Calculated properties

According to DFT (PBEsol), Sr2P2O7 (space group C2/m, no. 12) (+1.12% shear strain between [001] and [010]) has a lowest optical phonon at the zone centre (negative if imaginary) of 51.66 cm⁻¹, a mean electronic relative permittivity of 2.734 and a long-wavelength refractive index (mean over directions) of 1.653.
According to DFT (r2SCAN), Y3Zr2NbN6 (space group C2/m, no. 12) has an elastic constant (C44) of 165 GPa, an elastic constant (C55) of 165 GPa, an elastic constant (C66) of 148 GPa, an elastic constant (C15) of -20.2 GPa, an elastic constant (C25) of 19.4 GPa and an elastic constant (C35) of 1.0 GPa.
According to r²SCAN+rVV10, CsCuPaSe3 (space group Cmcm, no. 63) has an energy above hull of 0.0 meV/atom, a cohesive energy of 4.70 eV/atom, a density of 6.26 g/cm³ and a formation energy with spin-orbit coupling of -1.385 eV/atom.
According to DFT (r2SCAN), BeI2 (space group I41/acd, no. 142) has a volume of 35.7 Å³/atom. Experimentally, it has a volume of 33.01 Å³/atom (diffraction).
At the hybrid DFT (HSE06) level, a neutral B self-interstitial (B_{i}) in Ti4BTe2 (space group I4/m, no. 87) (28-atom cell, from the pure elements) (remark: doubtful: it includes the strain energy of another functional's geometry) shows a formation energy of -0.28 eV.
At the r²SCAN+rVV10 level, GeSeS (space group Pmm2) shows a bulk over shear modulus of 2.17, a longitudinal sound speed of 3.41 km/s, a transverse sound speed of 1.82 km/s, a mean sound speed of 2.04 km/s, a Debye temperature of 209 K and a minimum lattice thermal conductivity of 0.47 W/(m K).
At the r²SCAN+U level, MnPtO4 (space group Cmmm) shows a magnetic moment of 0.53 μB/atom.
At the DFT (r2SCAN) level, HfCo2RuB (space group P4/mmm, no. 123) shows a unscreened plasma energy of free electrons of 2.66 eV, a least unscreened plasma energy over polarisations of 2.07 eV, a lowest plasmon of 14.79 eV, a sunlight absorbed by an opaque piece of 50 %, a daylight through a 10 nm film of 18 % and a width of hyperbolic range of 0.00 eV.
At the r²SCAN+rVV10 level, the R-3m Ge4As2Te7(0001)/P42/nmc HfO2(001) interface, lattice match 3 shows a work of separation of 0.346 J/m², a shortest distance across of 3.05 Å and an interface dipole of -0.370 eV.
According to vdW-DF2, SiC2N4 (space group Pn-3m, no. 224) has a volume of 21.4 Å³/atom.
According to DFT (r2SCAN), CoAl6 (space group Cmcm, no. 63) has a volume of 14.7 Å³/atom.
At the DFT (r2SCAN) level, Ca2Ag (space group I4/mcm, no. 140) shows a shear modulus of 12.4 GPa, a Young's modulus of 32.6 GPa, a Poisson ratio of 0.32, a density of 3.35 g/cm³, a hydrostatic bulk modulus of 30.1 GPa and a universal anisotropy index of 0.09.
According to DFT (r2SCAN), SrGeSeO6 (space group P312, no. 149) has a formation energy of -1.73 eV/atom.
At the r²SCAN+rVV10 level, K2Au2Se3 (space group C2/c, no. 15) shows a field gradient Vzz (K) of -0.53 ×10²¹ V/m², a field gradient's asymmetry (K) of 0.50, a quadrupole coupling size (K) of 0.771 MHz and a highest NQR line (K) of 0.401 MHz.
At the DFT (r2SCAN) level, a (010)-oriented surface of orthorhombic ZnSiN2 (space group Pna21, no. 33) (top layer N, then ZnSi) shows a filled surface states above valence top of 0.39 eV, an empty surface states below conduction bottom of 0.42 eV and a tensile surface stress averaged over directions of -0.7 N/m.
At the hybrid DFT (HSE06) level, TiGe2O6 (space group P321) shows a computed least direct gap of 4.17 eV, a computed band gap with spin-orbit coupling of 4.13 eV, a density of 5.66 g/cm³ and an energy above competing phases of 134 meV/atom.